Computed values

SbI₃Br₂Cl₆ (P1̄) by r2SCAN+rVV10 → atomic volume 33 Å3/atom
LaZnAl (Imm2) by r2SCAN meta-GGA → atomic volume 23 Å3/atom
SbOI (P4/nmm) by rev-vdW-DF2 → atomic volume 23 Å3/atom
YBr3 (C2/m) by DFT-LDA → atomic volume 32 Å3/atom
Tl₃Dy₂SbTe₆ (C2/m) by r2SCAN+rVV10 → atomic volume 34 Å3/atom
Li₂TaNbRu₂Si₂ (P4̄m2) by r2SCAN meta-GGA → atomic volume 14 Å3/atom
As₂S₃ (Pnma) by r2SCAN+rVV10 → atomic volume 22 Å3/atom; vs measured: As2S3 (P21/c): volume 23.38 Å³/atom (diffraction)
Tl₂TcBrCl₆ (P1) by r2SCAN+rVV10 → atomic volume 30 Å3/atom
Ti17S18 (C2) by r2SCAN meta-GGA → atomic volume 15 Å3/atom
MgCu2-type ZrW₂ by r2SCAN meta-GGA → atomic volume 19 Å3/atom; vs measured: volume 18.40 Å³/atom (diffraction)
MgSn₂O₃ (Cmcm) by r2SCAN meta-GGA → atomic volume 16 Å3/atom
Ta₂Nb₂Co₄Si₃Ge (I4̄2m) by DFT (PBEsol) → atomic volume 15 Å3/atom
Ru7Al3 (C2/m) by MACE-MPA-0 (machine-learned potential) → atomic volume 14 Å3/atom
BiSF (P3m1) by r2SCAN+rVV10 → atomic volume 20 Å3/atom
SrMgCu4 (F-43m) by r2SCAN meta-GGA → atomic volume 17 Å3/atom
In2Ga2AlAs5 (I-4m2), -0.8% biaxial strain in the (001) plane by DFT (PBEsol) → atomic volume 25 Å3/atom